Computed values

GeSiO4 (I-4) was studied in MACE-MPA-0 (machine-learned potential), where its formation energy from the elements equals -2.38 eV/atom. Within r²SCAN+rVV10, rhombohedral Na<sub>5</sub>Ca<sub>2</sub>N (R-3m) is found to have a formation energy from the elements of -0.34 eV/atom. Mg2Pt3Al (P-3m1) was studied in r2SCAN, where its formation energy from the elements equals -0.95 eV/atom. orthorhombic ytterbium(II) chloride (YbCl<sub>2</sub>) (Pbca) was studied in HSE06, where its formation energy from the elements equals -2.50 eV/atom. In experiments on YbCl2 (Pbca), the formation enthalpy is -800 kJ/mol (298 K). Ta12SnAu3 (Fm-3) was studied in optB88-vdW (remark: doubtful: it includes the strain energy of another functional's geometry), where its formation energy from the elements equals 0.02 eV/atom. tetragonal vanadium oxyphosphate (VPO<sub>5</sub>) (P4/nmm) was studied in TPSS (remark: doubtful: it includes the strain energy of another functional's geometry), where its formation energy from the elements equals -2.17 eV/atom. Experimentally, VPO5 (phase not stated) has a formation enthalpy of -1658.5 kJ/mol (298 K). Within r2SCAN, monoclinic Ta<sub>6</sub>Te (C2/c) is found to have a formation energy from the elements of 0.10 eV/atom. Within r2SCAN, orthorhombic Rh<sub>3</sub>PdSn<sub>2</sub> (Pmc2<sub>1</sub>) is found to have a formation energy from the elements of -0.42 eV/atom. hexagonal cadmium(II) bromide (CdBr<sub>2</sub>) (P6<sub>3</sub>mc) was studied in r²SCAN+rVV10, where its formation energy from the elements equals -1.05 eV/atom. As measured, CdBr2 (R-3m) has a formation enthalpy of -314 kJ/mol (298 K). Within r²SCAN+rVV10, tetragonal Ta<sub>4</sub>WRu<sub>3</sub> (P4/mmm) (remark: doubtful: it includes the strain energy of another functional's geometry) is found to have a formation energy from the elements of -0.32 eV/atom. monoclinic SrMg<sub>3</sub>SnN<sub>4</sub> (Cm) was studied in r²SCAN+rVV10, where its formation energy from the elements equals -0.80 eV/atom. monoclinic Eu<sub>2</sub>Mo<sub>3</sub>O<sub>10</sub>(SeO<sub>3</sub>)<sub>2</sub>·H<sub>2</sub>O (P2<sub>1</sub>/m) was studied in r2SCAN, where its formation energy from the elements equals -1.95 eV/atom. BiAsTe2S (P2/m) was studied in LDA (remark: doubtful: it includes the strain energy of another functional's geometry), where its formation energy from the elements equals -0.16 eV/atom. orthorhombic Lu<sub>2</sub>NiO<sub>4</sub> (Pnma) was studied in r²SCAN+U, where its formation energy from the elements equals -3.00 eV/atom. Within r2SCAN, trigonal Ti<sub>5</sub>Mn<sub>4</sub> (P-31m) is found to have a formation energy from the elements of -0.10 eV/atom. Within r2SCAN, monoclinic Na<sub>2</sub>NpO<sub>3</sub> (C2/m) is found to have a formation energy from the elements of -2.67 eV/atom. Within r²SCAN+rVV10, trigonal Hf<sub>4</sub>ZrSe<sub>5</sub>Te<sub>5</sub> (P3m1) is found to have a formation energy from the elements of -1.26 eV/atom. monoclinic CsHf<sub>2</sub>Br<sub>9</sub> (P2/c) was studied in r²SCAN+rVV10, where its formation energy from the elements equals -1.70 eV/atom. Within r2SCAN, tetragonal MgAg<sub>2</sub>SnTe<sub>4</sub> (I-42m) is found to have a formation energy from the elements of -0.38 eV/atom. Y<sub>2</sub>CdS<sub>4</sub> thiospinel was studied in r2SCAN, where its formation energy from the elements equals -1.95 eV/atom. Within r²SCAN+rVV10, corrected for spin-orbit coupling, L12 FePt<sub>3</sub> is found to have a formation energy from the elements of -0.28 eV/atom. Experimentally, it has a formation enthalpy of -82.78 kJ/mol (high-temperature direct synthesis calorimetry). Pb2Zn2SSe3 (Pm) was studied in MACE-MPA-0 (machine-learned potential), where its formation energy from the elements equals -0.48 eV/atom. orthorhombic Au<sub>3</sub>CuGa<sub>2</sub> (Pmmn) was studied in r²SCAN-L (remark: doubtful: it includes the strain energy of another functional's geometry), where its formation energy from the elements equals -0.08 eV/atom. rhombohedral Cs<sub>2</sub>Mg<sub>3</sub>NpF<sub>12</sub> (R-3m) was studied in r2SCAN, where its formation energy from the elements equals -3.70 eV/atom.